DFT results

crystal, symmetry, system, method, remark, result, experiment
Sr2Pt2Ag, "C2/c, No. 15", -, r2SCAN meta-GGA, -, ωp 3.29 eV; r.m.s. Fermi speed 5.66 ×10⁵ m/s; bulk resistivity × electron mean free path 27.2 ×10⁻¹⁶ Ω m²; smallest intraband plasma frequency 2.65 eV; largest principal plasma frequency 3.82 eV; figure of merit ρλ along the optimal transport axis 22.2 ×10⁻¹⁶ Ω m², -
NaW6CCl18, "P1, No. 1", -, r2SCAN+U+rVV10, -, energy above hull (E_hull) 172 meV atom⁻¹; density 4.71 g/cm^3, -
TiNBr, R-3m, -, r2SCAN+D3(BJ), -, volume 16.1 Å3/atom, TiNBr (Pmmn): volume 18.26 Å³/atom (diffraction)
MgNb2O6, Pbcn, interstitial Nb, r2SCAN with HSE06 band edges, -, unpaired-electron count n_unp at a net charge of +5 0.00; unpaired-electron count n_unp at a net charge of +4 1; unpaired-electron count n_unp at a net charge of +3 0.00; unpaired-electron count n_unp at a net charge of +2 1; unpaired-electron count n_unp at a net charge of +1 0.00; unpaired-electron count n_unp at a net charge of 0 1, -
Y2PdAg, "P4/mmm, No. 123", -, r2SCAN meta-GGA, -, elastic constant C11 117 GPa; elastic constant C12 66.7 GPa; elastic constant C13 66.6 GPa; elastic constant C33 111 GPa; elastic constant C44 28.9 GPa; elastic constant C66 31.2 GPa, -
monolayer GaSe on Tl(0001), -, -, r2SCAN+rVV10 with HSE06 band edges, "this method failed a lab check: a barrier's change between two contacts, against spectra", Schottky barrier height for electrons 0.447 eV; Schottky barrier height for holes 2.54 eV, -
K2NF7, "P-1, No. 2", -, HSE06 hybrid DFT, -, theoretical minimum direct band gap 4.55 eV, -
Ni4Ga3Ge, "R3, No. 146", -, r2SCAN meta-GGA, -, magnetic moment per atom 0.00 μ_B/atom, -